Computed values

* cubic NiP2 (Pa-3, no. 205): PET-OMAD-S (machine-learned potential) lowest optical phonon frequency at Γ (imaginary shown as negative) 147.8 cm^-1, direction-averaged CLTE at 300 K 8.622 ppm/°C, Grüneisen coefficient at a temperature of 300 K 1.576, Cp at 300 K 63.51 J/(mol K), S(298.15 K) 59.94 J/(mol K); vs experimental value: heat capacity = 66.96 J/(mol K) (cubic pyrite type, ceramic, 303.64 K, calorimetry with 4He cooling); NiP2 (C2/c): standard entropy = 73.3 J/(mol K) (298 K)
* rhombohedral ordered Zn0.5Cd0.5CO3 (R-3, no. 148): PET-OMAD-S (machine-learned potential) direction-averaged CLTE at 300 K 9.968 ppm/°C, Grüneisen coefficient at a temperature of 300 K 1.240, Cp at 300 K 81.40 J/(mol K), S(298.15 K) 90.80 J/(mol K)
* cubic HfPd2Li intermetallic (Fm-3m, no. 225): PBEsol lowest optical phonon frequency at Γ (imaginary shown as negative) 123.8 cm^-1, direction-averaged CLTE at 300 K 9.549 ppm/°C, Grüneisen coefficient at a temperature of 300 K 1.519, Cp at 300 K 95.04 J/(mol K), S(298.15 K) 150.44 J/(mol K)
* orthorhombic NbPdPt intermetallic (Imm2, no. 44): PBEsol, quasi-harmonic to first order, at constant pressure, with the electrons' part, if any Cp at 300 K (PBEsol) 74.1 J/(mol K)
* tetragonal sodium gold telluride (Na3AuTe) (P4/nmm, no. 129), temperature: 300: PET-OMAD, anharmonic (SCPH), at 300 K (on a structure that the potential relaxed and DFT didn't) V(300 K) from SCPH with an ML potential 28.26 Å³ per atom, S_vib (300 K, SCPH, MLIP) 227.0 J/(mol K)
* orthorhombic barium copper rhenium oxide (Ba2CuReO6) (Imm2, no. 44): PET-OMat, harmonic (on a structure that the potential relaxed and DFT didn't) edge ratio ν_high/ν_low of the lowest-lying vibrational band gap predicted by an ML potential (1 for a gapless spectrum) 1.12, ZPE (MLIP) 48.9 meV per atom, MLIP vibrational entropy S_vib at 298 K 291 J/(mol K), harmonic heat capacity at 298 K by a learned potential 210 J/(mol K)
* tetragonal LiPd2Al intermetallic (I4/mmm, no. 139): PBEsol, harmonic upper bound over lower bound of the lowest phononic bandgap from DFT-PBEsol (taken as 1 without a gap) 1.52, ZPE (PBEsol) 44.8 meV per atom, vibrational contribution to the entropy at T = 298 K from DFT-PBEsol 107.2 J/(mol K), isochoric heat capacity at T = 298 K from harmonic lattice dynamics (DFT-PBEsol) 87.2 J/(mol K)
* cubic lithium zirconium sulfide (LiZr2S4) (Fd-3m, no. 227): a learned potential, quasi-harmonic to first order, at constant pressure, on a structure that the potential relaxed and DFT didn't constant-pressure heat capacity at 300 K from a machine-learning potential 156.1 J/(mol K)
* monoclinic rubidium gadolinium oxide (Rb8Gd2O7) (P21/c, no. 14): a learned potential, harmonic, on a structure that the potential relaxed and DFT didn't edge ratio ν_high/ν_low of the lowest-lying vibrational band gap predicted by an ML potential (1 for a gapless spectrum) 1.53, ZPE (MLIP) 31.9 meV per atom, MLIP vibrational entropy S_vib at 298 K 668 J/(mol K)
* cubic Ba4Sn3 intermetallic (I-43d, no. 220): a learned potential, quasi-harmonic to first order, at constant pressure, on a structure that the potential relaxed and DFT didn't constant-pressure heat capacity at 300 K from a machine-learning potential 175.7 J/(mol K)
* cubic zirconium germanide (ZrGe) (Fm-3m, no. 225), element: Ge: PBEsol, harmonic upper bound over lower bound of the lowest phononic bandgap from DFT-PBEsol (taken as 1 without a gap) 1, ZPE (PBEsol) 33.7 meV per atom, vibrational contribution to the entropy at T = 298 K from DFT-PBEsol 61.6 J/(mol K), normalized first moment of the Ge partial phonon DOS (PBEsol) 191 cm^-1, average force constant of the Ge atoms from DFT-PBEsol 170 N/m, 1D u_rms (Ge, 0 K, PBEsol) 0.0375 angstrom
* cubic Ru3Ir intermetallic (Pm-3m, no. 221): PET-OMAD-S (machine-learned potential) direction-averaged CLTE at 300 K 7.314 ppm/°C, Grüneisen coefficient at a temperature of 300 K 2.506, Cp at 300 K 95.60 J/(mol K), S(298.15 K) 122.72 J/(mol K)
* wurtzite AlN (P63mc, no. 186), 20 GPa: PBEsol lowest optical phonon frequency at Γ (imaginary shown as negative) 234.6 cm^-1, direction-averaged CLTE at 300 K 1.570 ppm/°C, linear thermal expansivity normal to the c-axis at 300 K 2.006 ppm/°C, linear thermal expansivity along c at 300 K 0.696 ppm/°C, Grüneisen coefficient at a temperature of 300 K 0.531, Cp at 300 K 28.20 J/(mol K); vs experimental value: AlN (P63mc) at ambient pressure: linear thermal expansion coefficient = 5.7 10⁻⁶/K (crucible material), linear thermal expansion coefficient = 5.3 10⁻⁶/K (in the basal plane, 293 to 1073 K), linear thermal expansion coefficient = 4.2 10⁻⁶/K (along c, 293 to 1073 K); AlN (wurtzite, P63mc) at ambient pressure: heat capacity = 30.1 J/(mol K) (298 K)
* AlB2-type ZrB2: PET-OMAD-S (machine-learned potential) direction-averaged CLTE at 300 K 6.001 ppm/°C, Grüneisen coefficient at a temperature of 300 K 1.448, Cp at 300 K 50.25 J/(mol K), S(298.15 K) 38.22 J/(mol K); vs experimental value: linear thermal expansion coefficient = 6.8 10⁻⁶/K (AlB2 type), heat capacity = 11.53 cal/(mol K) (single crystal, 298.15 K), standard entropy = 35.94 J/(mol K) (298.15 K, adiabatic calorimetry)
* tetragonal rhodium tin boride (Rh4SnB2) (I4/mcm, no. 140), element: Sn: PET-MAD, harmonic, at constant volume, on a structure that the potential relaxed and DFT didn't harmonic heat capacity at 298 K by a learned potential 149.1 J/(mol K)
* BaBOF3 (Cc): a learned potential, harmonic, on a structure that the potential relaxed and DFT didn't edge ratio ν_high/ν_low of the lowest-lying vibrational band gap predicted by an ML potential (1 for a gapless spectrum) 1.04, ZPE (MLIP) 78.4 meV per atom, MLIP vibrational entropy S_vib at 298 K 126.6 J/(mol K)
* fluorite-type SrCl2 (Fm-3m), at 0.5 GPa: PBEsol lowest optical phonon frequency at Γ (imaginary shown as negative) 146.1 cm^-1, direction-averaged CLTE at 300 K 21.25 ppm/°C, Grüneisen coefficient at a temperature of 300 K 1.771, Cp at 300 K 74.31 J/(mol K), S(298.15 K) 112.44 J/(mol K); vs experimental value: SrCl2 (Fm-3m) at ambient pressure: linear thermal expansion coefficient = 24.2 10⁻⁶/K (300 K, cast, smoothed values, fused quartz push-rod dilatometry); SrCl2 (α, Fm-3m) at ambient pressure: heat capacity = 18.07 cal/(mol K) (298 K), standard entropy = 114.85 J/(mol K) (298 K)
* tetragonal Li2Ag5In intermetallic (I4/mmm, no. 139): PBEsol, harmonic upper bound over lower bound of the lowest phononic bandgap from DFT-PBEsol (taken as 1 without a gap) 1.5, ZPE (PBEsol) 29.2 meV per atom, vibrational contribution to the entropy at T = 298 K from DFT-PBEsol 299.2 J/(mol K)
* tetragonal tungsten tin boride (W4SnB2) (I4/mcm, no. 140), element: Sn: PET-MAD, harmonic, on a structure that the potential relaxed and DFT didn't edge ratio ν_high/ν_low of the lowest-lying vibrational band gap predicted by an ML potential (1 for a gapless spectrum) 1.08, ZPE (MLIP) 48.5 meV per atom, MLIP vibrational entropy S_vib at 298 K 195.3 J/(mol K), Sn phonon band center (MLIP) 204 cm^-1, average spring constant of tin atoms from a machine-learned force field (MLFF) 330 N/m, rms displacement of Sn along one axis at 0 K from a machine-learned potential 0.0302 angstrom
* monoclinic radium actinium niobium oxide (Ra2AcNbO6) (C2/m, no. 12): PBEsol, harmonic, at constant volume isochoric heat capacity at T = 298 K from harmonic lattice dynamics (DFT-PBEsol) 215 J/(mol K)
* rock-salt ScAs: PET-OMAD-S (machine-learned potential) direction-averaged CLTE at 300 K 11.69 ppm/°C, Grüneisen coefficient at a temperature of 300 K 1.603, Cp at 300 K 47.26 J/(mol K), S(298.15 K) 59.44 J/(mol K)
* cubic Li2CuSn intermetallic (F-43m, no. 216): PET-OMAD-S (machine-learned potential) lowest optical phonon frequency at Γ (imaginary shown as negative) 142.1 cm^-1, direction-averaged CLTE at 300 K 23.02 ppm/°C, Grüneisen coefficient at a temperature of 300 K 1.554, Cp at 300 K 92.04 J/(mol K), S(298.15 K) 118.84 J/(mol K)
* tetragonal LaZnSbO (P4/nmm, no. 129), temperature: 300: PET-MAD, anharmonic (SCPH), at 300 K, on a structure that the potential relaxed and DFT didn't V(300 K) from SCPH with an ML potential 21.68 Å³ per atom, S_vib (300 K, SCPH, MLIP) 143.6 J/(mol K)
* chalcopyrite CuGaTe2 (I-42d, no. 122): PET-OMAD-S (machine-learned potential) lowest optical phonon frequency at Γ (imaginary shown as negative) 49.85 cm^-1, direction-averaged CLTE at 300 K 8.480 ppm/°C, Grüneisen coefficient at a temperature of 300 K 0.915, Cp at 300 K 96.64 J/(mol K), S(298.15 K) 164.08 J/(mol K); vs experimental value: linear thermal expansion coefficient = 6.9 10⁻⁶/K (chalcopyrite, 300 K)
* trigonal yttrium silver selenide (YAgSe2) (P-3m1, no. 164), element: Ag: PBEsol, harmonic, at constant volume isochoric heat capacity at T = 298 K from harmonic lattice dynamics (DFT-PBEsol) 96.8 J/(mol K)
* tetragonal Lu4Pd3 intermetallic (I4/mmm, no. 139): a learned potential, harmonic, on a structure that the potential relaxed and DFT didn't edge ratio ν_high/ν_low of the lowest-lying vibrational band gap predicted by an ML potential (1 for a gapless spectrum) 1, ZPE (MLIP) 16.6 meV per atom, MLIP vibrational entropy S_vib at 298 K 331.8 J/(mol K)
* rock-salt TiC (Fm-3m, no. 225), 6 GPa: PBEsol direction-averaged CLTE at 300 K 4.815 ppm/°C, Grüneisen coefficient at a temperature of 300 K 1.485, Cp at 300 K 33.36 J/(mol K), S(298.15 K) 22.96 J/(mol K); vs experimental value: TiC (B1, Fm-3m) at ambient pressure: standard entropy = 24.3 J/(mol K) (298 K); TiC (Fm-3m) at ambient pressure: heat capacity = 33 J/(mol K); TiC (fcc, Fm-3m) at ambient pressure: linear thermal expansion coefficient = 7.4 10⁻⁶/K
* α-Ca: PBEsol (remark: doubtful: the smearing may have much effect on the result) direction-averaged CLTE at 300 K 20.06 ppm/°C, Grüneisen coefficient at a temperature of 300 K 1.057, Cp at 300 K 25.60 J/(mol K); vs experimental value: linear thermal expansion coefficient = 22 10⁻⁶/K (fcc, 298 K), Grüneisen parameter = 1.16 (from cV/beta extrapolated to 0 K), heat capacity = 25 J/(mol K) (273 to 373 K, mean over range)
* monoclinic CaCoSi2O6 (C2/c, no. 15): harmonic phonons (r2SCAN+U, with PBEsol+U's Born charges) vibrational entropy at 298 K (r2SCAN+U) 156 J/(mol K), min ωph(q) over cell-doubling q (r2SCAN+U, < 0 if imaginary) 77 cm^-1, ratio of upper to lower edge of the lowest phonon band gap (r2SCAN+U, 1 if no gap) 1.07, r2SCAN+U wavenumber of the highest optical mode at Γ excluding the non-analytical term 1049 cm^-1, frequency of the most unstable phonon mode from r²SCAN+U (negative, or 0 if all modes are stable) 0 cm^-1, minimum Γ-point optical phonon frequency using r2SCAN with a Hubbard U correction (imaginary modes negative) 109 cm^-1
* rhombohedral SmBN2 (R-3m, no. 166): PET-OMat, quasi-harmonic to first order, at constant pressure, on a structure that the potential relaxed and DFT didn't constant-pressure heat capacity at 300 K from a machine-learning potential 70.4 J/(mol K)
* hexagonal Zr5BSb3 (P63/mcm, no. 193): PET-MAD, by thermodynamic integration m.p. (universal ML force field) 2329 K, melting enthalpy ΔHm from a foundation-model potential 353.7 kJ/mol, volume change on melting (universal potential) 10.7 %
* orthorhombic CsUSbO6 (Imma, no. 74): PBEsol, quasi-harmonic to first order, at constant pressure Cp at 300 K (PBEsol) 182.7 J/(mol K)